Calculated properties

Task: estimate the r2SCAN+rVV10 result for monolayer WSSe (Se side down) on PdBi2.
Answer: unrelaxed work of separation 0.331 J/m², spacing 3.619 Å, work function of the contact 3.813 eV and change of vacuum level on adding the sheet 0.861 eV

Q: What does DFT-r2SCAN give for Sr₂Bi₂O₅ (space group Pnma)?
A: The hole mass (along c) is 0.49 m_e, the hole mass (along b) is 4.3 m_e and the hole mass (along a) is 44 m_e.

Experimentally, MnPS3 (C2/m) has an ordered moment of 4.43 μB (monoclinic layered, antiferromagnetic, for Mn, neutron powder diffraction).
Q: What does LAK give for MnPS3 (space group C2/m)?
A: The spin moment of Mn is 4.42 μB.

Task: estimate the Hartree-Fock result for MgGeAs2 (space group I-42d) (at 4.5 GPa).
Answer: lowest optical phonon at the zone centre (negative if imaginary) 98.80 cm⁻¹